{"formula": "Al2SbAs", "sg": "I-42d", "case": "interstitial Sb, in the growth that favours it most", "xc": "r²SCAN+rVV10 with HSE06 band edges", "remark": "further charges may be stable", "formation energy (charge +3, Fermi level at VBM) [eV]": 2.62, "formation energy (charge +2, Fermi level at VBM) [eV]": 2.90, "formation energy (charge +1, Fermi level at VBM) [eV]": 3.15, "formation energy (charge 0, Fermi level at VBM) [eV]": 4.14, "formation energy (charge -1, Fermi level at VBM) [eV]": 5.05, "formation energy (charge -2, Fermi level at VBM) [eV]": 7.46}
{"formula": "manganese in gold", "xc": "r²SCAN", "concentration derivative of the stacking fault energy [mJ/m² per at.%]": 0.444, "SFE of the pure metal [mJ/m²]": 32.428, "excess volume per solute atom [Å^3]": -1.854}
{"formula": "NaLaSe2", "sg": "R-3m, no. 166", "case": "at T = 300 K", "xc": "r²SCAN+rVV10", "median v_g (heat carriers, lowest-κ direction) [km/s]": 0.94, "median τ_ph (heat carriers, lowest-κ direction) [ps]": 11}
{"formula": "Ba5SrMg4(1 0 1) slab", "sg": "P4/mmm, no. 123", "case": "terminated by Mg over Ba and Mg", "xc": "r²SCAN", "work function Φ [eV]": 2.70}
{"formula": "bixbyite In2O3", "sg": "Ia-3, no. 206", "case": "point defect N_O", "xc": "HSE", "(+3/+2) CTL above the VBM [eV]": 1.16, "(+3/+2) CTL below the CBM [eV]": 1.44, "(0/-1) CTL above the VBM [eV]": 1.93, "(0/-1) CTL below the CBM [eV]": 0.66}
{"formula": "SrNb2O6", "sg": "Fm-3m, no. 225", "xc": "G0W0@r²SCAN", "calculated fundamental band gap from G₀W₀ [eV]": 2.92, "measured": "SrNb2O6 (P21/c): band gap = 4.18 eV (powder, UV-vis diffuse reflectance absorption edge)"}
{"formula": "barytocalcite BaCa(CO3)2(0 0 1) slab", "case": "terminated by O over C, from the bulk band edges", "xc": "r²SCAN", "surface EA [eV]": 1.39}
{"formula": "CaHgF4", "sg": "P4/mmm, no. 123", "xc": "BLYP", "C33 [GPa]": 164.2, "C44 [GPa]": 21.28, "Poisson's ratio (Voigt–Reuss–Hill average)": 0.362, "longitudinal wave velocity of the polycrystalline aggregate [km/s]": 4.702, "polycrystalline shear wave velocity [km/s]": 2.184, "θ_D^el [K]": 300.2}
{"formula": "ZnNiTi(PO4)3", "sg": "R3c, no. 161", "xc": "r²SCAN+U", "Fermi-level DOS projected onto Zn 3d orbitals (per eV per Zn atom)": 0.007, "Fermi-level DOS projected onto Ni 3d orbitals (per eV per Ni atom)": 0.34, "Fermi-level DOS projected onto Ti 3d orbitals (per eV per Ti atom)": 0.004, "Fermi-level DOS projected onto P 3p orbitals (per eV per P atom)": 0.004, "Fermi-level DOS projected onto O 2p orbitals (per eV per O atom)": 0.094}
{"formula": "In4AlP5(1 0 0) slab", "sg": "I-4m2, no. 119", "case": "8.2-Å-thick slab", "xc": "HSE", "calculated electronic band gap [eV]": 1.98, "measured": "Al0.2In0.8P (P63mc): band gap = 1.8 eV (nanostructure, 300 K, broad cathodoluminescence peak assigned to the shell)"}
{"formula": "BaWN3", "sg": "P1, no. 1", "xc": "r²SCAN shifted to the HSE06 gap", "index of refraction at 589 nm for light polarized 33° from the c-axis": 2.69, "RI at 589 nm (vibration direction 27° from a)": 3.12, "index of refraction at 589 nm for light polarized 59° from the c-axis": 3.37}
{"formula": "Mg2ZnAs2", "sg": "Ibam, no. 72", "case": "uniaxially strained by -1.5% along [001]", "xc": "PET-OMAD-S (machine-learned potential)", "strain energy per atom [meV atom⁻¹]": 0.920, "σ_uniaxial (tensile > 0) [GPa]": -1.000}
{"formula": "Li4VF7", "sg": "F-43m, no. 216", "xc": "r²SCAN+U", "hole effective density of states (Nv) at 300 K [per cm³]": 2e+21, "separation of the two highest valence bands in the VBM spin channel [eV]": 0.00}
{"formula": "MnFeGa", "sg": "Pnma", "xc": "PBEsol+DMFT at 600 K with a fixed double counting", "magnetic-ion character at the poorer band edge in DMFT, set to 0 if gapless or if a wide band determines the gap [%]": 0.00, "average long-lived magnetic moment of the Mn atoms from DMFT [Bohr magnetons]": 3.05}
{"formula": "Ti5AuSn3", "sg": "Ima2, no. 46", "case": "119Sn Mössbauer spectroscopy", "xc": "r²SCAN", "mean IS (vs. CaSnO3 or SnO2) [mm/s]": 1.70}
{"formula": "HfTe4", "sg": "P4/mcc, no. 124", "xc": "r²SCAN+rVV10", "ΔE_f [eV/atom]": -0.58}
{"formula": "Ag2Sb3Te3Se2", "sg": "I4/mmm, no. 139", "xc": "r²SCAN+rVV10", "width of the photon-energy range with hyperbolic dispersion [eV]": 1.39, "mean ε2 over 800–2500 nm (interband only, no Drude term)": 25}
{"formula": "HfMn", "sg": "Pm-3m, no. 221", "xc": "r²SCAN", "reflectance at 450 nm [%]": 36, "reflectance at 550 nm [%]": 31, "reflectance at 633 nm [%]": 37, "reflectance at 650 nm [%]": 41}
{"formula": "Fe(110) on a 6H SiC(0001)B substrate", "xc": "r²SCAN+rVV10", "smallest cross-interface atomic separation [Å]": 1.93, "interface dipole potential step ΔV [eV]": -0.54}
{"formula": "Hf2RhGe2", "sg": "C2/m, no. 12", "xc": "r²SCAN", "mean ε2 over 800–2500 nm (interband only, no Drude term)": 28}
{"formula": "Cd2OSe", "sg": "I-42d, no. 122", "case": "point defect Va_O", "xc": "HSE", "remark": "further charges may be stable", "(+2/+1) CTL above the VBM [eV]": 0.80, "(+2/+1) CTL below the CBM [eV]": 0.03, "(+1/0) CTL above the VBM [eV]": 0.84, "(+1/0) CTL below the CBM [eV]": 0.00}
{"formula": "Zr2Co2Ag", "sg": "Immm, no. 71", "case": "(001) in-plane biaxial strain of +1.5%, no out-of-plane cell relaxation", "xc": "r²SCAN", "net spin moment [Bohr magnetons per atom]": 0.16}
{"formula": "Mn3Sn2", "sg": "Pnma, no. 62", "case": "sheared by +1.8% between the [100] and [010] axes", "xc": "r²SCAN", "remark": "doubtful", "strain energy per atom [meV atom⁻¹]": 1.134, "τ_shear [GPa]": 1.073}
{"formula": "AuCl3", "sg": "P21/c", "xc": "r²SCAN+D3(BJ)", "average volume per atom [Å^3/atom]": 25.9, "measured": "volume = 26.81 Å³/atom (diffraction)"}
{"formula": "C12H12BBrCdN8", "sg": "P4/n, no. 85", "xc": "r²SCAN+rVV10", "principal EFG component V_zz at the Cd site [×10²¹ V/m²]": 15.4, "EFG asymmetry parameter η at the Cd site": 0.00, "principal EFG component V_zz at the B site [×10²¹ V/m²]": 0.033, "EFG asymmetry parameter η at the B site": 0.00, "modulus of the boron nuclear quadrupole coupling e²Qq/h [MHz]": 0.032, "position of the highest-frequency peak in the boron NQR spectrum [MHz]": 0.016}
{"formula": "CeNI", "case": "two-dimensional crystal", "xc": "HSE", "calculated electronic band gap [eV]": 2.38}
{"formula": "CoNi3Se4", "sg": "P-43m", "case": "-1% biaxial strain in the (110) plane", "xc": "HSE", "remark": "doubtful", "maximum local spin moment [Bohr magnetons]": 2.178}
{"formula": "Nb6WIn", "sg": "Pm-3", "xc": "r²SCAN", "unscreened Drude plasma frequency ħω_p [eV]": 3.25, "first (lowest) plasmon energy [eV]": 20.34, "plasmonic quality factor −ε_1/ε_2 at 633 nm": 0.20, "solar-weighted absorptance of an optically thick sample [%]": 33, "luminous transmittance of a 10 nm thick film [%]": 16, "mean ε2 over 800–2500 nm (interband only, no Drude term)": 73}
{"formula": "Na3UI2Br6", "sg": "C2/m, no. 12", "xc": "r²SCAN+U", "average Na Bader charge [e]": 0.88, "average U Bader charge [e]": 2.30, "average I Bader charge [e]": -0.78, "average Br Bader charge [e]": -0.56}
{"formula": "CaMg2Ag2", "sg": "I4/mmm, no. 139", "xc": "r²SCAN", "plasma frequency [eV]": 6.24, "root-mean-square Fermi velocity [×10⁵ m/s]": 8.80, "ρλ [×10⁻¹⁶ Ω m²]": 11.7, "minimum plasma energy ħω_p [eV]": 6.07, "max. plasma freq. [eV]": 6.32, "ρλ product along the best axis [×10⁻¹⁶ Ω m²]": 11.4}
{"formula": "Ba4SnF10", "sg": "I4/m", "case": "holes", "xc": "HSE06 with spin–orbit coupling", "remark": "The holes are so heavy that they may hop rather than move in bands, which the calculation assumes", "Seebeck coefficient S at T = 600 K and doping concentration 1e+18 cm⁻³ [μV/K]": 768, "Seebeck coefficient S at T = 600 K and doping concentration 1e+19 cm⁻³ [μV/K]": 569, "Seebeck coefficient S at T = 600 K and doping concentration 1e+20 cm⁻³ [μV/K]": 370, "Seebeck coefficient S at T = 600 K and doping concentration 1e+21 cm⁻³ [μV/K]": 161}
{"formula": "TiTaCo2", "sg": "Fm-3m, no. 225", "xc": "r²SCAN", "shortest Ta–Co bond length [Å]": 2.62, "shortest Ti–Co bond length [Å]": 2.62}